Values from experiment

| composition | volume of the unit cell [Å³], measured |
|---|---|
| B5H12NO12 (Aea2, 120 atoms per cell, 93 K, diffraction) | 1140 |
| Cu2Se (fluorite type, Fm-3m, 12 atoms per cell, cation positions deviate slightly from fluorite) | 199.2 |
| LaRu2 (cubic Laves phase, Fd-3m, Z = 8) | 457.1 |
| TbPO4 (I41/amd, Z = 4, diffraction) | 292.3 |
| NaSbF6 (Pa-3, 32 atoms per cell, diffraction) | 547.3 |
| Pr (hexagonal, P63/mmc, 4 atoms per cell) | 138 |
| CaH12C6O12S2 (P-1, 66 atoms per cell, 295 K, diffraction) | 697.2 |
| SrV2P2O9 (Pnma, Z = 4, diffraction) | 696.2 |
| HoFe2Si2 (ThCr2Si2 type, I4/mmm, Z = 2) | 151 |
| NaAu2 (C15, Fd-3m, Z = 8) | 483.7 |
| SiC (15R, R3m, hexagonal axes, Z = 15) | 310.6 |
| BaGe4Rh2S6 (Pbca, 52 atoms per cell, 293 K, diffraction) | 1024 |